Computed values

Within PBEsol, intermetallic CoNi4Cu2 in C2/m is found to have a density of states within about 0.2 eV of the Fermi energy of 1.174 states/eV per atom, a spin polarization near EF of -68.88 %, a Voigt–Reuss–Hill shear modulus of 93.24 GPa, an isotropic Young's modulus in the Voigt–Reuss–Hill (VRH) scheme of 244.0 GPa, a largest local magnetic moment (spin contribution) of 1.710 μB and a ν_VRH of 0.308.

Cs3PaNp2S6 in C2/m was studied in r²SCAN+rVV10, where its N(EF) with SOC equals 0.38 per eV per atom.

Within r²SCAN0, fcc Ir is found to have a rigidity modulus μ of the isotropic aggregate of 284 GPa, an orientation-averaged Young's modulus of 695 GPa, an orientation-averaged Poisson's ratio of 0.223, an elastic stiffness coefficient c11 of 718 GPa, an elastic stiffness coefficient c12 of 269 GPa and an elastic stiffness coefficient c13 of 269 GPa. As measured, it has a shear modulus of 210 GPa (fcc), a Young's modulus of 524 GPa (annealed), a Poisson's ratio of 0.26, a C11 of 580 GPa (fcc, 298 K) and a C12 of 242 GPa (single crystal, 300 K).

Within r2SCAN, Ti4Rh5Cu in P4/mmm is found to have an average net Bader charge per Ti atom of 1.49 e, an average net Bader charge per Rh atom of -1.20 e and an average net Bader charge per Cu atom of 0.02 e.

Within HSE06, an Al atom occupying a Si lattice site (AlSi) in Os2Si3 (osmium silicide) in Pbcn (8d: 0.18, 0.06, 0.59) is found to have an acceptor ionization energy (0/−) of 0.00 eV and an E_CBM - E(0/−) of 1.42 eV.

A F–P defect pair (FS–PS) in 2H-MoS2 in P63/mmc was studied in HSE06, where its association energy (energy released on pairing) for p-type limit, EF = Ev equals 0.48 eV, its association energy (energy released on pairing) for EF = Ev + Eg/2 equals 0.32 eV, its association energy (energy released on pairing) for n-type limit, EF = Ec equals -0.04 eV and its association energy (energy released on pairing) for neutral defects equals 1.03 eV.

SrCaAl2Si2 (strontium calcium aluminum silicide) in P-3m1 was studied in r2SCAN, where its average net Bader charge per Sr atom equals 1.32 e, its average net Bader charge per Ca atom equals 1.37 e, its average net Bader charge per Al atom equals 1.20 e and its average net Bader charge per Si atom equals -2.54 e.

TlH4Cl in C2/m was studied in r²SCAN+rVV10, where its shortest H–H distance equals 0.75 angstrom, its shortest H–Cl bond length equals 2.85 angstrom and its shortest Tl–Cl bond length equals 3.11 angstrom.

Within HSE06, intermetallic TiIr3 in Pm-3m (in the TiNi3 lattice) is found to have a lowest zone-center optical phonon frequency (negative if imaginary) of 208.0 cm⁻¹.

Os4Al3Si in P4/mmm was studied in PBEsol, where its elastic stiffness coefficient c33 equals 407.5 GPa, its elastic stiffness coefficient c44 equals 144.4 GPa, its ν_VRH equals 0.284, its longitudinal sound velocity vl (polycrystalline) equals 5.687 km/s, its polycrystalline transverse sound velocity equals 3.124 km/s and its Debye characteristic temperature from elastic data equals 439.0 K.

Within LDA, SnCuP (tin copper phosphide) in P-62m is found to have a V/N of 17.0 Å³ per atom.

Within r²SCAN+rVV10 with HSE06 band edges, a tetragonal molybdenum dioxide (001)/orthorhombic antimony trisulfide (100) Schottky contact (remark: this method failed a lab check: a barrier's change between two metals on one substrate) is found to have a Schottky barrier Φn of 0.46 eV and a Schottky barrier Φp of 1.32 eV.

Within r²SCAN+U+rVV10, Tl2CoCl4 (thallium cobalt chloride) in P21/m is found to have a ΔHf of -1.11 eV/atom.

Within r²SCAN+rVV10, CuOF2 in C2/m is found to have a 44 component of the elastic stiffness tensor in Voigt notation of 6.0 GPa, a 55 component of the elastic stiffness tensor in Voigt notation of 14.9 GPa, a 66 component of the elastic stiffness tensor in Voigt notation of 20.1 GPa, a 15 component of the elastic stiffness tensor in Voigt notation of -4.6 GPa, a 25 component of the elastic stiffness tensor in Voigt notation of 1.5 GPa and a 35 component of the elastic stiffness tensor in Voigt notation of -4.7 GPa.

Within r²SCAN+rVV10, FrYbTe2 (francium ytterbium telluride) in R-3m is found to have an Yb spin moment magnitude (with SOC) of 0.46 μB.

Within HSE06, Sr3Ga2O6 (strontium gallium oxide) in C2/c is found to have a calculated smallest valence-to-conduction band separation at the same k-point of 3.96 eV.

Within MACE-MPA-0 (machine-learned potential), intermetallic MnFe2Ni in P4/mmm is found to have a lowest zone-center optical phonon frequency (negative if imaginary) of 126.2 cm⁻¹.

Zn2MnPN4 in I-42m was studied in r2SCAN, where its E above hull equals 52 meV per atom, its atomization energy per atom equals 4.09 eV/atom and its volumetric mass density equals 5.30 g/cm3.

Within r²SCAN+rVV10, amorphous Si57N43 at 2.510 g/cm³ (remark: a learned potential made the glass; this method failed its lab check; its conductivities tend to be low) is found to have a κAF(600 K) of 1.13 W/m·K.

HfSnO4 in I41md was studied in r2SCAN, where its B/G ratio equals 2.14, its speed of sound (longitudinal) equals 6.59 km/s, its shear sound velocity equals 3.53 km/s, its average acoustic velocity equals 3.94 km/s, its Debye characteristic temperature equals 508 K and its κph,min equals 1.4 W/m·K.

Within r2SCAN, intermetallic Au3AlSn in C2/m is found to have a plasma frequency of 5.53 eV, an RMS Fermi velocity of 8.27 ×10⁵ m/s, a product of resistivity and mean free path of 14.1 ×10⁻¹⁶ Ω m², a lowest Drude plasma frequency of 4.79 eV, a maximum plasma energy ħω_p of 5.99 eV and a resistivity scaling figure of merit ρλ for the best axis of 12.7 ×10⁻¹⁶ Ω m².

Within r2SCAN, Pt3Bi2S2 (platinum bismuth sulfide) in I213 is found to have a 3p orbital population per S atom (occupied states) of 4.5 and a barycentre of the filled part of the S 3p band referenced to the Fermi energy of -4.46 eV.

SnFe3Ge2 in P6/mmm was studied in HSE06, where its density of states within about 0.2 eV of the Fermi energy equals 0.294 states/eV per atom, its spin polarization near EF equals -3.27 % and its largest local magnetic moment (spin contribution) equals 2.906 μB.

intermetallic Ti2Ni2Pd in P4/mbm was studied in r2SCAN, where its calculated band-gap energy equals 0.00 eV.